We ran r2SCAN+rVV10 on rhombohedral Li2CaTeI2 (R3m, no. 160) and found that its calculated Kane energy at the minimum direct band gap is 2.31 eV. When LiSrIr (Pnma) is calculated with r2SCAN, the density is 7.73 g cm⁻³, the decomposition energy (negative if stable) is 261 meV atom⁻¹, the cohesion energy is 3.51 eV atom⁻¹ and the DOS(E_F) is 0.08 per eV per atom. As measured, MgScAlO4 (YbFe2O4 type, R-3m) has a refractive index of 1.8409 (single crystal, at 589 nm, in the basal plane, variable angle spectroscopic ellipsometry). When rhombohedral MgScAlO4 (R3m, no. 160) is calculated with r2SCAN, of the electrons alone, at long wavelengths, the n is 1.848 and the double refraction is 0.104. We ran LAK on TiTaSi2 (P4/mmm) (on the lattice of TiTaAl2) and found that its D(E) averaged from about 0.2 eV below to about 0.2 eV above E_F is 0.554 states/eV per atom. When tetragonal LiMn3Pd2Sb3 (I-4m2, no. 119) is calculated with PBE, the density is 6.93 g cm⁻³, the decomposition energy (negative if stable) is 180 meV atom⁻¹, the cohesion energy is 3.33 eV atom⁻¹ and the DOS(E_F) is 0.27 per eV per atom. We ran HSE06@PBE on tetragonal ordered CdS0.5Se0.5 (P-4m2, no. 115) (uniaxial strain ∥ [001]: +2%, transverse dimensions constant) and found that its calculated electronic band gap is 1.56 eV. We ran r2SCAN+U+rVV10 on rhombohedral CsMnCl4 (R-3, no. 148) and found that its magnetic moment is 0.67 μB per atom. When UNiGa3 (I4mm) is calculated with r2SCAN, the calculated electronic band gap is 0.00 eV. We ran Boltzmann equation in PET-MAD (on a structure that the potential relaxed and DFT didn't) on orthorhombic SrTa2S4 (Imm2, no. 44) (temperature: 300) and found that its average κ_L at room temperature (MLIP, BTE) is 8.00 W/m-K, its highest principal lattice thermal conductivity at room temperature from the Peierls–Boltzmann equation with a machine-learned force field is 12.50 W/m-K, its LTC in the most thermally resistive direction at room temperature from the phonon Boltzmann equation with MLIP force constants is 3.40 W/m-K, its κ_L,max/κ_L,min at room temperature (MLIP, BTE) is 3.63, its isotropic average of κ_l at room temperature in the absence of isotopic disorder (MLFF-based Boltzmann transport calculation) is 8.20 W/m-K and its average fractional linewidth Γ/ω at room temperature from the phonon BTE with an ML potential is 0.8 %. We ran r2SCAN on TlAsSe2 (P1) and found that its density is 6.07 g cm⁻³ and its cohesion energy is 2.77 eV atom⁻¹. When hexagonal ordered MoAs0.5P0.5 (P-6m2, no. 187) is calculated with r2SCAN, the lowest q = 0 optical phonon frequency ν_opt (minus sign if imaginary) is 191.9 cm⁻¹, the ab-plane electron-phonon resistivity at room temperature is 15.60 μΩ cm, the c-axis resistivity due to electron-phonon scattering at room temperature is 10.60 μΩ cm, the EPC constant λ is 0.285 and the average distance an electron travels between collisions at room temperature is 8.947 nm. When rhombohedral LiCrSe2 (R-3m, no. 166) is calculated with r2SCAN, the site magnetic moment (max.) is 2.96 μB, the magnetization is 0.00 T and the energy gain of the FM state over the most stable alternative spin configuration is -1 meV per magnetic atom. We ran PBEsol on Si: silicon with 3 Si added, structure dfad23 and found that its total energy change from the initial state is 0.57 eV. We ran PBE on tetragonal DyOs4B4 (P42/n, no. 86) and found that its formation energy from the elements is -0.37 eV atom⁻¹. We ran r2SCAN on trigonal Fe4Co5Ge3 (P3m1, no. 156) and found that its site magnetic moment (max.) is 3.05 μB, its magnetization is 1.44 T, its magnitude of the spin polarisation P at the Fermi energy is 86 % and its energy gain of the FM state over the most stable alternative spin configuration is 55 meV per magnetic atom. When tetragonal Na2BrF (P4/mmm, no. 123) is calculated with PET-OMAD-S (machine-learned potential), the volume is 20.7 Å³ per atom. We ran r2SCAN on hexagonal V4IrGaC2 (P-6m2, no. 187) and found that its magnetic moment is 0.00 μB per atom. We ran r2SCAN on tetragonal KCoS2 (I-42d, no. 122) and found that its volume is 22.3 Å³ per atom. When LuScF6 (Fm-3m) is calculated with PBE0, the calculated min. direct gap is 10.23 eV, the density is 3.86 g cm⁻³ and the decomposition energy (negative if stable) is -1 meV atom⁻¹. When tetragonal CsAgCl3 (I4/mcm, no. 140) is calculated with r2SCAN, the density is 4.15 g cm⁻³, the cohesion energy is 2.83 eV atom⁻¹ and the DOS(E_F) is 0.20 per eV per atom. We ran r2SCAN+rVV10 on orthorhombic AgBaLuSe3 (Cmcm, no. 63) and found that its magnetic moment is 0.00 μB per atom. We ran r2SCAN on tetragonal Rb2PtH4 (I4/mmm, no. 139) and found that its volume is 20.9 Å³ per atom. When rhombohedral B3PS6 (R3, no. 146) is calculated with r2SCAN+rVV10, the volume is 24.7 Å³ per atom. We ran HSE06 on rhombohedral Ti2Ir2ZnSn2 (R3m, no. 160) and found that its calculated min. direct gap is 1.09 eV.